First-principles data

- rocksalt sodium bromide (NaBr) (Fm$\bar{3}$m): PBEsol mean linear expansion coefficient α at 300 K 38.71 ppm/K, average Grüneisen parameter at 300 K 1.660, heat capacity C$_p$ at 300 K 51.34 J/(mol K), entropy at 298.15 K 85.70 J/(mol K); vs observed: linear thermal expansion coefficient = 41.9 10⁻⁶/K (295 K, compiled room-temperature measurements), Grüneisen parameter = 1.56 (298.15 K, thermodynamic), heat capacity = 51.83 J/(mol K), standard entropy = 86.82 J/(mol K) (single crystal, 298.15 K, low-temperature calorimetry)
- Li$_3$Na (Fm$\bar{3}$m): PBEsol mean linear expansion coefficient α at 300 K 44.08 ppm/K, average Grüneisen parameter at 300 K 0.950, heat capacity C$_p$ at 300 K 98.52 J/(mol K), entropy at 298.15 K 133.96 J/(mol K)
- rock-salt RbI (Fm-3m): PBEsol mean linear expansion coefficient α at 300 K 41.92 ppm/K, average Grüneisen parameter at 300 K 1.645, heat capacity C$_p$ at 300 K 52.62 J/(mol K), entropy at 298.15 K 118.24 J/(mol K); vs observed: linear thermal expansion coefficient = 39.7 10⁻⁶/K (NaCl structure, 298 K, X-ray camera), Grüneisen parameter = 1.73 (298.15 K, thermodynamic), heat capacity = 53.2 J/(mol K) (298 K), standard entropy = 118.4 J/(mol K) (B1, 298.15 K)
- SrCa (P4/mmm): LDA mean linear expansion coefficient α at 300 K 19.06 ppm/K, average Grüneisen parameter at 300 K 0.957, heat capacity C$_p$ at 300 K 51.52 J/(mol K), entropy at 298.15 K 95.34 J/(mol K)
- AgMg$_4$Pd$_3$Sb$_4$ (P$\bar{4}$3m): PET-OMAD-S (machine-learned potential) mean linear expansion coefficient α at 300 K 14.40 ppm/K, average Grüneisen parameter at 300 K 1.785, heat capacity C$_p$ at 300 K 292.1 J/(mol K), entropy at 298.15 K 437.6 J/(mol K)
- CsLaS2 (R-3m): PET-OMAD-S (machine-learned potential) mean linear expansion coefficient α at 300 K 15.71 ppm/K, average Grüneisen parameter at 300 K 1.420, heat capacity C$_p$ at 300 K 98.24 J/(mol K), entropy at 298.15 K 167.76 J/(mol K)
- cubic scandium mononitride (ScN): PBEsol mean linear expansion coefficient α at 300 K 7.644 ppm/K, average Grüneisen parameter at 300 K 1.756, heat capacity C$_p$ at 300 K 38.04 J/(mol K), entropy at 298.15 K 29.70 J/(mol K); vs observed: linear thermal expansion coefficient = 8.4 10⁻⁶/K (face-centred cubic, 293 to 1343 K), heat capacity = 37 J/(mol K), standard entropy = 7.1 cal/(mol K) (298 K)
- LiZn$_3$ (P6$_3$/mmc): PET-OMAD-S (machine-learned potential) mean linear expansion coefficient α at 300 K 33.97 ppm/K, average Grüneisen parameter at 300 K 2.375, heat capacity C$_p$ at 300 K 98.44 J/(mol K), entropy at 298.15 K 133.32 J/(mol K)